First-principles data

Task: estimate the LDA result for a neutral Ga interstitial in GaAl6BN8 (space group F-43m) (32-atom cell).
Answer: calculated widest band gap in the vicinity of the Fermi level 2.059 eV and calculated energy gap between occupied and unoccupied states 0.000 eV

Q: What does r²SCAN give for Ir3YRa4O12 (space group R-3m)?
A: The calculated VBM–CBM gap is 0.0 eV.

Q: What does PBEsol give for Sr2TaNbF14 (space group Pm) (+0.75% biaxial strain in the (001) plane)?
A: The total (electronic + ionic) dielectric constant is 10.

Q: What does r²SCAN give for Tm8SiP6 (space group Fm-3m)?
A: The shear modulus μ is 60 GPa and the modulus of elasticity is 145 GPa.

Q: What does r²SCAN give for the 121Sb Mössbauer spectrum of Mg5La6Sb (space group Cmmm)?
A: The Sb IS vs. InSb is 1.01 mm/s, the Sb quadrupole interaction eQV_zz is 1.74 mm/s, the Vzz at the Sb nucleus is -3.97 ×10²¹ V/m² and the Sb-site field-gradient asymmetry parameter is 0.92.

Task: estimate the r2SCAN+rVV10 result for BaAg2C2O6 (space group P-3).
Answer: E_above_hull 121 meV/atom, energy of cohesion 5.22 eV per atom and calculated density 4.76 g cm⁻³

Task: estimate the r²SCAN result for V3B2 (space group P4/mbm).
Answer: real permittivity ε′ at 633 nm 2.7 and imaginary relative permittivity (2nk) at 633 nm 24

Task: estimate the HSE06 result for Rb2Np3O8(TeO3)2 (space group P-1).
Answer: calculated VBM–CBM gap 3.4 eV

Task: estimate the HSE06 result for orthorhombic beryllium silicon nitride (under an applied pressure of 2.5 GPa).
Answer: calculated minimum direct band gap 6.675 eV

Q: What does r²SCAN give for YPtAl11 (space group C2/m)?
A: The unscreened intraband plasma energy is 5.93 eV, the minimum Drude plasma frequency over polarization directions is 4.86 eV, the lowest-energy plasmon is 15.95 eV, the localized surface plasmon resonance quality factor −ε1/ε2 at 633 nm is 0.91, the αs (opaque sample) is 21 % and the visible light transmittance of a 10 nm film is 13 %.

Q: What does r2SCAN+rVV10 give for MgBaSb2 (space group I4/mmm)?
A: The Vzz at the Ba nucleus is 0.26 ×10²¹ V/m², the Ba-site field-gradient asymmetry parameter is 0.00, the Ba quadrupolar coupling constant CQ (absolute value) is 1.46 MHz, the highest nuclear quadrupole resonance frequency of barium is 0.729 MHz and the Vzz at the Mg nucleus is 0.02 ×10²¹ V/m².

Task: estimate the PET-MAD-S 1.6 (machine-learned potential) result for Bi2PS (space group R-3m) (remark: doubtful: it relaxed to a cell whose proportions differ from the given one's by over 8%).
Answer: bulk modulus B0 64 GPa

Q: What does r2SCAN+rVV10 shifted to the HSE06 gap give for C18H10S2 (space group P21/c)?
A: The energy at which direct absorption first reaches 1 per micrometre is 3.07 eV, the calculated offset of the absorption onset above the band gap is 0.10 eV, the energy at which direct absorption first reaches 10 per micrometre is 3.30 eV, the absorption coefficient at 589 nm from direct transitions is 0.00 per μm and the η_max of an ideal 0.5 μm thick solar cell (direct transitions only) is 3.6 %.

Task: estimate the HSE06 with spin–orbit coupling result for GaP/AlAs on AlAs0.1875P0.8125(001).
Answer: conduction band offset ΔEc (positive if lower in GaP) -0.315 eV, valence band offset ΔEv (positive if lower in AlAs) 0.005 eV, calculated bandgap of GaP 2.040 eV and calculated bandgap of AlAs 1.730 eV

Q: What does r²SCAN give for TaPdGa (space group I4mm)?
A: The Ga 4p orbital occupancy per atom is 2.3 and the band center ε_4p − EF of occupied Ga states is -4.18 eV.

Task: estimate the r2SCAN+rVV10 and r2SCAN result for C2H8NNaO6P2 (space group P-1).
Answer: strongest infrared line wavenumber 2782 cm^-1, band strength A of the most intense IR absorption 4456 km/mol, sum of infrared (IR) band intensities 16625 km/mol and highest infrared-active longitudinal optical mode frequency 3273 cm^-1

Q: What does LDA give for TiTe (space group Pnma)?
A: The density of electronic states g(E) within roughly 0.4 eV on either side of the Fermi level is 0.799 states/eV per atom.

Task: estimate the HSE06 result for Fe6Ga (space group R-3m) (remark: doubtful: it includes the strain energy of another functional's geometry).
Answer: formation enthalpy -0.1 eV per atom

Q: What does HSE06 give for the (110) surface of AgInSeS (space group Cc) (ending in Se over In, from the bulk band edges)?
A: The surface electron affinity χ is 4.9 eV.

Q: What does r²SCAN give for BiZr2Hf (space group I-4)?
A: The Hf 5d orbital occupancy per atom is 3.0, the band center ε_5d − EF of occupied Hf states is -1.49 eV, the Zr 4d orbital occupancy per atom is 3.1, the band center ε_4d − EF of occupied Zr states is -1.45 eV, the Bi 6s orbital occupancy per atom is 1.5 and the band center ε_6s − EF of occupied Bi states is -11.95 eV.

Q: What does r2SCAN with HSE06 band edges give for a B-on-Si antisite defect in LaSiBO5 stillwellite (space group P31)?
A: The (+/0) donor level above the valence band is 0.97 eV, the donor ionization energy (+/0) is 6.21 eV, the acceptor ionization energy (0/−) is 1.53 eV and the (0/−) acceptor level below the conduction band is 5.65 eV.

Task: estimate the r2SCAN+rVV10 result for La3CBi (space group Pnma).
Answer: band center ε_6s − EF of occupied Bi states -10.74 eV, Bi 6p orbital occupancy per atom 3.7 and band center ε_6p − EF of occupied Bi states -2.33 eV

Q: What does r²SCAN give for Li3Tb3ZrS8 (space group R-3m) (remark: 4f levels left out)?
A: The E_above_hull is 3 meV/atom and the calculated density is 4.35 g cm⁻³.

Q: What does r²SCAN give for Ba2CaB6O12 (space group R-3)?
A: The E_above_hull is 0.0 meV/atom, the energy of cohesion is 6.60 eV per atom and the calculated density is 3.63 g cm⁻³.

Q: What does r²SCAN give for Hf8ON2 (space group C2/m)?
A: The Fermi-level density of states g(EF) in the presence of SOC is 0.42 per eV per atom and the atomisation energy per atom including spin-orbit effects is 6.77 eV per atom.

Q: What does r2SCAN+rVV10 give for ZnCu2Au6 (space group Fmmm)?
A: The volume per atom is 16 Å3/atom.

Task: estimate the r2SCAN+rVV10 with HSE06 band edges result for monoclinic Nb2Se(100) deposited on tetragonal CuGaS2(101) (remark: this method failed a lab check: a barrier's change between two metals on one substrate).
Answer: ΦBn 1.04 eV and ΦBp 1.14 eV

Q: What does r²SCAN give for Tm2O2S (space group P-3m1) (at 600 K)?
A: The phonon thermal conductivity along the a axis is 8.3 W/(m K), the b-axis lattice thermal conductivity is 8.3 W/(m K) and the lattice thermal conductivity along [001] is 5.4 W/(m K).

Q: What does PET-OMat-S (machine-learned potential) give for Hf2CN4 (space group P-3m1) (+1% uniaxial strain along [0001])?
A: The ΔE vs. the undeformed cell is 1.057 meV/atom and the applied uniaxial stress (σ > 0 for tension) is 2.744 GPa.

Task: estimate the rev-vdW-DF2 result for InNbO4 (space group P2/c).
Answer: volume per atom 12 Å3/atom
Measurements on it find a volume of 11.96 Å³/atom (diffraction).

Task: estimate the r²SCAN result for Mg6Sn2Si (space group Immm).
Answer: elastic modulus c11 103 GPa, elastic modulus c12 25.9 GPa, elastic modulus c13 18.4 GPa, elastic modulus c22 98.9 GPa, elastic modulus c23 25.1 GPa and elastic modulus c33 105 GPa

Task: estimate the r²SCAN result for magnesium nitride (space group R-3c).
Answer: electron Fröhlich parameter αe 0.606, polaron binding energy for electrons 48 meV, effective mass of the electron polaron 0.23 m0, hole Fröhlich coupling constant 1.46, stabilisation energy of the hole polaron 119 meV and average ħω_LO 78 meV